With GGA-PBEsol, we obtain for triclinic Hf1 In2 Nb3 (P1) (remark: doubtful: it relaxed to a cell whose proportions differ from the given one's by over 8%) a polycrystalline longitudinal elastic wave velocity v_l of 4.519 km/s, a transverse acoustic velocity v_T in polycrystalline form of 2.150 km/s and a Θ_D (elastic) of 269.1 K.

Calculations on tetragonal La1 Sb4 Sc4 Y3 (I4mm) with GGA-PBEsol yield a polycrystalline longitudinal elastic wave velocity v_l of 4.722 km/s, a transverse acoustic velocity v_T in polycrystalline form of 2.681 km/s and a Θ_D (elastic) of 301.5 K.

Calculations on CsCl-type FeSi with MACE-MPA-0 (machine-learned potential) yield a polycrystalline longitudinal elastic wave velocity v_l of 9.063 km/s, a transverse acoustic velocity v_T in polycrystalline form of 4.846 km/s and a Θ_D (elastic) of 743.9 K. Measurements on FeSi (P213) find a Debye temperature of 690 K (from elastic constants, ultrasonic elastic constants).

With PET-OMat-S (machine-learned potential), we obtain for cubic Cr1 Mn2 Pd1 (Fm3̄m) (remark: doubtful: the cell is unstable against strain in DFT) a polycrystalline longitudinal elastic wave velocity v_l of 4.592 km/s, a transverse acoustic velocity v_T in polycrystalline form of 1.819 km/s and a Θ_D (elastic) of 252.7 K.